## CsRbK2OI2 [I4mm]
PET-MAD-S 1.6 (machine-learned potential) results
wavenumber of the lowest-lying optical phonon at the Brillouin zone centre (negative if imaginary): 35.19 cm-1

## RbNa2BO3 [Pmmn]
r²SCAN results
Rb a-axis RMS displacement at 298 K: 0.121 Å
b-axis RMS displacement of Rb at 298 K: 0.129 Å
root-mean-square displacement of rubidium along the c axis at 298 K: 0.126 Å
Na a-axis RMS displacement at 298 K: 0.112 Å
b-axis RMS displacement of Na at 298 K: 0.115 Å
root-mean-square displacement of sodium along the c axis at 298 K: 0.109 Å

## Mn3ICl7 [Cm]
r2SCAN+U+rVV10 results
magnetic polarization J: 0.21 T
spin polarization P at the Fermi energy: 100 %

## SiAlOxNy glass (Si:Al = 51:49, O:N = 92:8)
r²SCAN results
remark: a learned potential made the glass
formation energy per atom (ΔEf): -2.809 eV/atom

## Cs2KRbPt2C4 [Cm]
r²SCAN results
wavenumber of the lowest-lying optical phonon at the Brillouin zone centre (negative if imaginary): 32.60 cm-1

## C14H12CoN4 [C2/c]
r2SCAN+rVV10 results
principal EFG component Vzz at the Co site: 4.69 ×10²¹ V/m²
Co quadrupolar asymmetry parameter ηQ: 0.23
absolute value of eQV_zz/h at the cobalt nucleus: 47.7 MHz
Co NQR frequency ν_NQR (highest line): 10.2 MHz

## SrMg2In4Al [R-3m]
r²SCAN results
g(EF): 0.40 per eV per atom

## InGaZnO4 (IGZO) [P2/m], (V_Ga + Li_Zn) complex, modeled as an ordered alloy
PBE0 results
remark: the host may rearrange around Li_Zn–v_Ga(+2); the host may rearrange around Li_Zn–v_Ga(+1); Li_Zn–v_Ga can rearrange into a lower defect
(2+/+) thermodynamic transition level above the valence band edge: 1.01 eV

## CaGeSe2 [Pmn21]
r2SCAN+rVV10 results
C44: 20.2 GPa
C55: 48.6 GPa
C66: 21.6 GPa

## Sr2PtN2 [I4/mmm], 300 K
r²SCAN results
frequency at 50% cumulative lattice thermal conductivity: 67 cm-1
frequency at 90% cumulative lattice thermal conductivity: 133 cm-1

## TlZnPO4 (thallium zinc phosphate) [P21]
r²SCAN results
highest polar LO phonon frequency: 1117 cm-1

## FeNi4Cu [Pmmm]
r²SCAN results
magnetic moment at the Fe site: 3.05 Bohr magnetons
magnetic moment at the Cu site: 0.05 Bohr magnetons

## hexagonal GaN(0001)A/orthorhombic SrN6(001) junction
r2SCAN+rVV10 results
interfacial work of separation: 1.20 J m-2
smallest cross-interface atomic separation: 2.08 Å
potential step due to the interface dipole: 0.0367 eV

## CoMn2O6 [C2/m]
r2SCAN + SOC results
Co orbital magnetic moment (spin quantization axis along [1 0 −0.02]): 0.024 Bohr magnetons
Mn orbital magnetic moment (spin quantization axis along [1 0 −0.02]): -0.015 Bohr magnetons
Co orbital magnetic moment (spin quantization axis along [0.16 0 1]): 0.057 Bohr magnetons
Mn orbital magnetic moment (spin quantization axis along [0.16 0 1]): -0.015 Bohr magnetons

## Zn2Ga12Al5 [C2/m]
r²SCAN results
mean Zn Bader volume: 15.7 Å^3
mean Ga Bader volume: 19.2 Å^3
mean Al Bader volume: 14.5 Å^3

## Cu2Al2TeS3 [C2], point defect Mg_Cu
HSE results
remark: further charges may be stable
(+/-) thermodynamic transition level above the valence band edge: 2.14 eV
(+/-) thermodynamic transition level below the conduction band edge: 0.24 eV

## CaLaFeWO6 [P21]
r2SCAN+U results
ρ: 6.86 g/cm3

## Al–Hf–O glass (25 at.% Al, 12.5 at.% Hf and 62.5 at.% O), point defect Cl_i, averaged over sites, EF = E_VBM, relative to Cl2 molecules
r²SCAN results
remark: the same calculation in HSE06 failed its lab check; a learned potential made the glass
ΔHf of the defect, charge state +1: 0.61 eV
ΔHf of the defect, charge state 0: 1.37 eV
ΔHf of the defect, charge state -1: 2.01 eV

## P21212 Pd7Se4(100) on Cmcm Ta3N5(110)
r2SCAN+rVV10 results
smallest cross-interface atomic separation: 2.15 Å

## Tl2UNpS6 [P21/c]
r2SCAN+rVV10 results
energy above the convex hull: 89 meV atom⁻¹
E_coh per atom: 4.58 eV/atom
ρ: 6.76 g/cm3
DFT+SOC formation energy: -1.155 eV/atom

## rhombohedral double perovskite lanthanum nickel manganite
r2SCAN+U results
net magnetic moment μ: 0.50 μ_B/atom
observed: La2NiMnO6 (B-site ordered monoclinic double perovskite, P21/c): saturation moment per atom = 0.425 μB (ceramic, 10 K, SQUID-VSM magnetometry)

## Ge2P2Se6 [P21/c]
r2SCAN+D4 results
G: 12 GPa
elastic modulus: 29 GPa

## amorphous Al67Si33 oxide
r2SCAN with HSE06's shift results
remark: a learned potential made the glass
calculated Tauc bandgap Eg: 5.970 eV
index of refraction at 633 nm: 1.606

## Ca4MgS5 [Immm], (001) surface
r²SCAN results
surface ionization potential (IP): 5.13 eV